First-principles data

At the r²SCAN level, V2CdCs2O6Cl2 (Cm, monoclinic) shows a mean Bader basin volume (Cs) of 36.1 Å³, a mean Bader basin volume (Cd) of 16.0 Å³, a mean Bader basin volume (V) of 7.8 Å³, a mean Bader basin volume (O) of 18.0 Å³ and a mean Bader basin volume (Cl) of 31.9 Å³.

According to r2SCAN+rVV10, AgPb4O4Cl (P4/n) has a rms displacement at 298 K (Cl, c) of 0.121 Å and a rms displacement at 298 K (Cl, perpendicular to c) of 0.150 Å.

At the PBEsol level, the (10-14) surface of TiVC2 (R-3m) shows a surface energy of 1.65 J/m2.

At the rVV10 level, Ti4C2SbTe (P-6m2, hexagonal) shows an energy of formation of -0.66 eV/atom.

According to r²SCAN, Al7Cu16Er6 (Fm-3m, cubic) has an electrons outside the atoms per formula unit of 0.18.

According to r2SCAN shifted to the HSE06 gap, Cs2KTl3F6 (C2/m) has a refractive index at long wavelengths of 1.74, an electronic permittivity of 3.02, a refractive index at 589 nm of 1.78, a birefringence at long wavelengths of 0.018, a birefringence at 589 nm of 0.024 and a Abbe number of 28.

At the r²SCAN level, PuCuF6 (P-1, triclinic) shows an energy above hull of 68 meV/atom, a cohesive energy of 4.61 eV/atom, a density of 5.93 g/cm³ and a formation energy with spin-orbit coupling of -3.075 eV/atom.

According to r²SCAN, W3CrB2 (Fmm2) has a plasma frequency of 3.99 eV, a rms Fermi velocity of 3.29 ×10⁵ m/s, a resistivity times mean free path of 11.6 ×10⁻¹⁶ Ω m², a lowest plasma frequency of 3.62 eV, a highest plasma frequency of 4.49 eV and a resistivity times mean free path along best axis of 8.64 ×10⁻¹⁶ Ω m².

According to r²SCAN, the (010) facet of TaTi3C4 (Cmmm, orthorhombic) (top layer Ti2C2, then TiTaC2) has a work function of 4.14 eV.

According to r²SCAN, Ni3P-type Ta3Ge (T = 600 K) has a median free path (heat carriers) of 29 nm, a median speed (heat carriers) of 2.2 km/s and a median lifetime (heat carriers) of 11 ps.

At the r²SCAN level, O interstitial at the WSi2(110)/Si(111) interface (1.95 × 10¹⁴ atoms per square centimeter) (remark: another sort of site lies lower; the contact is strongly strained; an idealized interface; this method failed its lab check) shows a segregation energy (from the interior of Si) of -0.69 eV, a segregation energy (from the interior of WSi2) of -5.17 eV and a partition energy (inside WSi2 less inside Si) of 4.48 eV.

At the r2SCAN+rVV10 level, BaTiO3(100) (P4mm) deposited on HgCdTe2(001) (P-4m2) [zincblende (100)] shows a work of separation of 0.40 J/m², a shortest distance across of 2.51 Å and an interface dipole of -0.17 eV.

According to r2SCAN+U, VCrF4 (C2/m, monoclinic) has a shear modulus of 28 GPa and a Young's modulus of 75 GPa.

According to r2SCAN+D3, SmRh2 (Fd-3m) has a volume of 17.7 Å³/atom. In experiments on it, the volume is 17.86 Å³/atom (diffraction).

At the r2SCAN+rVV10 shifted to the HSE06 gap level, TeS2 (C2, monoclinic) shows a theoretical onset above band gap of 0.37 eV, an onset of direct absorption at 10 per μm of 2.39 eV, a direct absorption at 589 nm of 0.00 per μm and an efficiency of an ideal solar cell 0.5 μm thick by direct absorption of 14.2 %.

According to PBEsol, YTaC2 (R-3m) has an elastic constant C13 of 128.6 GPa, an elastic constant C33 of 433.0 GPa, an elastic constant C44 of 172.0 GPa, a Drude plasma energy (mean over directions) of 3.271 eV, a Drude plasma energy (in the basal plane) of 3.197 eV and a Drude plasma energy (along c) of 3.414 eV.